DFT results

Calculations on PdIrLa4 (C2/c) with r2SCAN meta-GGA yield a nearest neighbours (La–Ir) of 2.77 Å and a nearest neighbours (La–Pd) of 2.86 Å.

Calculations on valence-band holes in GaAgSeS (I2_12_12_1) with r2SCAN + SOC (remark: The undoped crystal's own electrons and holes change the coefficient by 10 μV/K or more up to 10¹⁸ per cm³ at 900 K, and the second set's often at heavier doping and lower temperature too. Those values hang on the gap, and on giving electrons and holes the same relaxation time. r2SCAN usually makes a gap too narrow. HSE06 gives these bands a gap of 1.83 eV) yield a highest power factor over relaxation time (300 K) of 21 ×10¹⁰ W/(m K² s), a highest power factor over relaxation time (600 K) of 38 ×10¹⁰ W/(m K² s) and a highest power factor over relaxation time (900 K) of 46 ×10¹⁰ W/(m K² s).

With r2SCAN meta-GGA, we obtain for Al4CuRh (R-3m) a volume of 16.2 Å³ per atom.

Calculations on SnLaSr (P6_3/mmc) with r2SCAN meta-GGA yield a quadrupole coupling size (La) of 18.8 MHz, a highest NQR line (La) of 4.04 MHz, a field gradient Vzz (Sn) of 4.50 ×10²¹ V/m² and a field gradient's asymmetry (Sn) of 0.00.

Calculations on Ir5Sc2P2 (P4/mmm) with r2SCAN meta-GGA yield a states at Fermi level with spin-orbit coupling of 0.36 per eV per atom and a cohesive energy with spin-orbit coupling of 6.15 eV/atom.

Calculations on Zr3PtO (Cmcm) with r2SCAN meta-GGA yield a permittivity at 633 nm (ε1) of 1.1 and a permittivity at 633 nm (ε2) of 24.

Calculations on Ni(111) on HfSiO4(101) (zircon structure) with r2SCAN+rVV10 (remark: this method failed a lab check: a work of adhesion's change between two substrates) yield a work of separation of 1.51 J/m², a work of adhesion (at most twice the metal's surface energy) of 1.51 J/m² and a contact angle of 113 degrees.

With r2SCANh, we obtain for In2MgBa (Fm-3m) a volume of 30.1 Å³ per atom.

Calculations on YNbGa (P4/nmm) with r2SCAN meta-GGA yield a plasma frequency of 3.71 eV, a rms Fermi velocity of 5.39 ×10⁵ m/s, a resistivity times mean free path of 20.9 ×10⁻¹⁶ Ω m², a lowest plasma frequency of 1.51 eV, a highest plasma frequency of 4.41 eV and a resistivity times mean free path along best axis of 15.3 ×10⁻¹⁶ Ω m².

With r2SCAN+rVV10 with HSE06 band edges, we obtain for 1L-BiOI on an In(101) electrode (remark: this method failed a lab check: a barrier's change between two contacts, against spectra) a hole barrier of 2.47 eV.

Calculations on orthorhombic perovskite bismuth indate (Pna2_1) (+1.6% uniaxial strain along [010]) with r2SCAN meta-GGA yield a volume of 14.3 Å³ per atom. Experimentally, unstrained BiInO3 (Pna21) has a volume of 13.99 Å³/atom (diffraction).

With r2SCAN+rVV10, we obtain for Ba2MgBiAs (Cmc21) (at 600 K) a lattice thermal conductivity within one 100 nm grain (a) of 1.1 W/(m K), a lattice thermal conductivity within one 100 nm grain (b) of 0.47 W/(m K) and a lattice thermal conductivity within one 100 nm grain (c) of 0.75 W/(m K).

Calculations on Pt3PdBa2Sb4 (P-4m2) with r2SCAN meta-GGA yield a colour CIELAB (L*) of 70, a colour CIELAB (a*) of 5, a colour CIELAB (b*) of 5 and a colour CIELAB (C*) of 7.

With r2SCAN + SOC, we obtain for HfGeSe6 (C2/m) a valence spin splitting of 0.00 meV, a valence spin splitting coefficient α of 0.00 eV Å, a conduction spin splitting of 0.00 meV and a conduction spin splitting coefficient α of 0.00 eV Å.

Calculations on PtTe2Br (C2/m) with r2SCAN+rVV10 yield a states at the Fermi level per eV per atom of its element (Pt 5d) of 0.14, a states at the Fermi level per eV per atom of its element (Te 5s) of 0.014, a states at the Fermi level per eV per atom of its element (Te 5p) of 0.50 and a states at the Fermi level per eV per atom of its element (Br 4p) of 0.37.

Calculations on Rh2V (Pnma) with r2SCAN meta-GGA yield a net moment of 0.00 μB per atom.

With r2SCAN+rVV10, we obtain for Hg7P4Br6 (P2_1/c) a mean Bader basin volume (Hg) of 24.7 Å³, a mean Bader basin volume (P) of 19.3 Å³ and a mean Bader basin volume (Br) of 32.1 Å³.

With HSE06 hybrid DFT, we obtain for Nb on Sn's site in 2H-SnS2 (P-3m1) a transition level above valence band (+1/0) of 1.28 eV and a transition level below conduction band (+1/0) of 1.11 eV.

With DFT-LDA, we obtain for CoRuHfSc (F-43m) a volume of 15.1 Å³ per atom.

Calculations on ZnCu3Zr2 (P6_3/mmc) with r2SCAN meta-GGA yield a shear modulus of 56.8 GPa, a Young's modulus of 147 GPa, a Poisson ratio of 0.29, a density of 7.87 g/cm³, a hydrostatic bulk modulus of 117 GPa and a universal anisotropy index of 0.03.

With HSE06 + SOC, we obtain for valence-band holes in GaBaAsO (P6_3mc) a highest power factor over relaxation time (300 K) of 6.9 ×10¹⁰ W/(m K² s), a highest power factor over relaxation time (600 K) of 21 ×10¹⁰ W/(m K² s) and a highest power factor over relaxation time (900 K) of 37 ×10¹⁰ W/(m K² s).

Calculations on electron transport in Cd2Na14O9 (P-3) with HSE06 + SOC yield a Seebeck coefficient at 300 K (doping 1e+18 per cm³) of -365 μV/K, a Seebeck coefficient at 300 K (doping 1e+19 per cm³) of -178 μV/K and a Seebeck coefficient at 300 K (doping 1e+20 per cm³) of -53 μV/K.

With MACE-MPA-0 (machine-learned potential), we obtain for zircon scandium vanadate (+1.5% biaxial strain in the (110) plane) an energy relative to the unstrained cell of 3.462 meV/atom and a mean in-plane stress, positive in tension of 2.961 GPa.

Calculations on GaCo2YSr2O7 (Ima2) with r2SCAN+U yield an elastic constant (C11) of 192 GPa, an elastic constant (C12) of 70.0 GPa, an elastic constant (C13) of 66.7 GPa, an elastic constant (C22) of 196 GPa, an elastic constant (C23) of 64.2 GPa and an elastic constant (C33) of 221 GPa.

Calculations on SiSSe (Cmmm) (at 4 GPa) with PET-MAD-S 1.6+D3(BJ) (machine-learned potential) yield a mean lattice thermal conductivity at 300 K of 12.38 W/(m K) and a mean lattice thermal conductivity at 300 K with a single isotope of each element of 13.18 W/(m K).

With r2SCAN+rVV10, we obtain for antimony sulfobromide (Pnma) a net moment of 0.00 μB per atom.

With r2SCAN meta-GGA, we obtain for Ti4TaCo3 (P4/mmm) a lowest optical phonon at the zone centre (negative if imaginary) of 70.19 cm⁻¹.

With r2SCAN + SOC, we obtain for LaCe2CuN4 (Cmcm) a valence spin splitting of 0.00 meV, a valence spin splitting coefficient α of 0.00 eV Å, a conduction spin splitting of 0.00 meV and a conduction spin splitting coefficient α of 0.00 eV Å.

With r2SCAN meta-GGA, we obtain for Co6Ir3MoNb2 (Pmmm) (-1.2% biaxial strain in the (001) plane) a net moment of 0.31 μB per atom.

With r2SCAN meta-GGA, we obtain for Hf replacing La in glassy O0.6La0.2Al0.2 (mean over sites) (remark: the same calculation in HSE06 failed its lab check; a learned potential made the glass) a transition level above valence band (+1/0) of 3.89 eV, a transition level above valence band (0/-1) of 3.91 eV and a transition level above valence band (+1/-1) of 3.90 eV.

Calculations on the (11-20) surface plane of BeSrAsH (P3m1) (9.9 Å film) with DFT (PBEsol) yield a surface electron affinity of 3.08 eV.

Calculations on PbZnSe2 (P4/mmm) with optB88-vdW (remark: doubtful: it includes the strain energy of another functional's geometry) yield an energy of mixing from PbSe and ZnSe in the Fm-3m structure of 144.3 meV/atom.